For rhenium, the atomic electron affinity is 0.060 eV. Osmium has an atomic electron affinity of 1.08 eV. Iridium has an atomic electron affinity of 1.56 eV. Platinum's atomic electron affinity is 2.13 eV. The atomic electron affinity of the gold atom is 2.31 eV. What is the atomic electron affinity of mercury? It is zero or negative, since the atom doesn't bind an extra electron.